Crystal	Symmetry	Case	Method	Remark	Result	observed
Tl5S2Br	No. 156	-	r²SCAN+rVV10	-	volume per atom 31.2 Å³ per atom	-
LaAu2Cd3	No. 191	-	DFT-r2SCAN	-	computed VBM–CBM gap 0.00 eV	-
MgIn2Te4	I-4	-	r²SCAN+rVV10, averaged at 300 K	-	direction-averaged hole mass 0.74 m_e	-
ordered RbI0.25Cl0.75	No. 221	-	PBEsol0	-	computed VBM–CBM gap 6.15 eV	-
NiZnGe	No. 216	-	DFT-r2SCAN	-	total solar absorptance of a smooth, flat surface 28 %; plasmonic quality factor −ε1/ε2 at 633 nm 0.58; power reflection coefficient at 633 nm 55 %; T_vis (daylight, 10 nm thick film) 40 %; reflectance difference between polarizations at 633 nm 0 points; intermediate principal plasma energy normalized to the largest 1	-
strontium trisulfide	No. 113	-	DFT-HSE06	-	computed minimum direct energy gap 2.57 eV	-
Fe6BC	P21/m	-	DFT-r2SCAN	-	magnetic moment 1.76 μ_B/atom	-
NbS2	P63mc	sheet, 2 layers	PBE+D3(BJ)	-	cleaving energy 0.59 J m-2	-
FeVO3	No. 148	-	HISS	-	computed HISS band gap 2.91 eV; computed HISS minimum direct gap minus fundamental gap 0.18 eV	-
Te3O5F2	P21	-	a learned potential, harmonic, on a structure that the potential relaxed and DFT didn't	-	wavenumber of the lowest-lying q = 0 optical phonon computed with an ML potential (negative for an unstable mode) 39 1/cm; maximum phonon frequency at Γ from a machine-learned interatomic potential (no NAC) 827 1/cm; lowest vibrational wavenumber among modes that double the unit cell (machine-learned force field, negative when imaginary) 16 1/cm; imaginary soft-mode frequency from an ML potential (most negative value, 0 if none) 0 1/cm; upper limit of the phonon spectrum predicted by an ML potential 873 1/cm; average phonon frequency from a machine-learning interatomic potential 323 1/cm	-
PdRh	No. 123	-	DFT-PBEsol	-	average DOS within approximately ±0.4 eV of the Fermi level 1.657 states/eV per atom; shear modulus (VRH average) 103.2 GPa; isotropic Young's modulus in the Voigt–Reuss–Hill (VRH) scheme 271.9 GPa; highest zone-center phonon frequency of the computed cell 236.7 1/cm; enthalpy of mixing ΔH_mix with respect to pure Fm-3m palladium and Fm-3m rhodium 106.6 meV atom⁻¹; ν (Hill average) 0.317	-
Tl3SbO3	No. 7	-	r²SCAN+rVV10	-	volume per atom 22.5 Å³ per atom	-
Ti2Mo2Hg	No. 139	-	DFT (LDA)	-	magnetic moment 0.00 μ_B/atom	-
calcite calcium carbonate	-	-	r²SCAN+rVV10	-	enthalpy of formation -2.47 eV atom⁻¹	formation enthalpy = -1207 kJ/mol (trigonal)
B1 lead(II) sulfide	-	+1.5% biaxial strain parallel to (111)	PET-MAD-S 1.6 (machine-learned potential)	-	volume per atom 27.1 Å³ per atom	unstrained PbS (Fm-3m): volume = 26.15 Å³/atom (diffraction)
BeSnP2	-	(110) film, about 10 Å thick (on the ordered crystal's own axes), with Sb for the outermost P	DFT (LDA)	-	conduction band minimum below the vacuum level 4.35 eV	-
tantalum borate	No. 88	-	DFT-HSE06	-	computed VBM–CBM gap 4.74 eV	-
Cs4Pd3Pt2	P63/mmc	-	DFT-r2SCAN	-	maximum magnetic moment on an individual atom 0.34 μB; magnetic polarization J 0.07 T; absolute spin polarisation at the Fermi level 94 %; energy change from FM to the most stable non-FM ordering 1 meV per magnetic atom	-
CsGeClF2	No. 11	-	r²SCAN+rVV10	without LO-TO splitting	top zone-centre optical mode 544 1/cm	-
TiNb2C3	No. 164	-	DFT-PBEsol	-	lowest optical-branch frequency at the BZ center (negative for an imaginary mode) 136.6 1/cm	-
aluminium tantalate	No. 12	(110) surface plane, slab thickness = 10.9 Å	LAK	doubtful: it includes the strain energy of another functional's geometry	E_surf 1.10 J m-2	-
VCrCl6	R3	sheet, 2 layers	rev-vdW-DF2	-	cleaving energy 0.23 J m-2	-
ordered Si1.5Ge0.5C	No. 119	(100) surface plane, slab thickness = 4.9 Å	PET-OMat-S (machine-learned potential)	-	E_surf 1.40 J m-2	-
Na2BaNb2O7	No. 139	-	r²SCAN, of the electrons alone, at long wavelengths	-	refr. index 2.081; birefringence 0.189	-